Computed values

formula  space group  functional  BTE-calculated LTC along the a axis at 300 K using r2SCAN [W/(m K)]  b-axis lattice thermal conductivity at 300 K from the Boltzmann transport equation with r2SCAN [W/(m K)]  c-axis κ_lat at 300 K from first-principles Boltzmann transport (r²SCAN) [W/(m K)]  phonon mean free path at which the normalized cumulative κ_L reaches 0.5 (BTE with r2SCAN, T = 300 K) [nm]  directionally averaged lattice thermal conductivity κ_l at 300 K for a monoisotopic composition (Peierls–Boltzmann equation, r2SCAN) [W/(m K)]  four-phonon scattering rate of heat-carrying phonons normalized to their total rate at 300 K (Boltzmann equation, r2SCAN functional) [%]  experiment
LuPaO4  P4/mmm  DFT-r2SCAN  10.92  10.92  9.30  8.6  10.39  4.0  -
ordered In0.125Al0.875As  F-43m  DFT-r2SCAN  35.90  35.90  35.90  223.7  35.96  12.4  -
alpha-HgS  -  r²SCAN+rVV10  1.05  1.05  1.58  15.6  1.23  19.7  -
AsB2O6Rb  R-3  DFT-r2SCAN  11.95  11.95  2.40  22.1  8.90  9.5  -
Cu2Ga2Se3Te  C2  r²SCAN+rVV10  8.07  7.06  8.00  178.8  7.82  13.5  -
K2O3Pb  P6_3/mcm  DFT-r2SCAN  4.25  4.25  2.50  29.1  3.68  7.6  -
rutile GeO2  P42/mnm  DFT-r2SCAN  39.02  39.02  62.30  62.0  49.36  2.0  GeO2 (P42/mnm): thermal conductivity = 52.9 W/(m K) (film, 1100 nm, along c, 300 K, time-domain thermoreflectance)
Ba2MgAs2  Ibam  r²SCAN+rVV10  1.44  1.30  2.06  21.0  1.62  7.5  -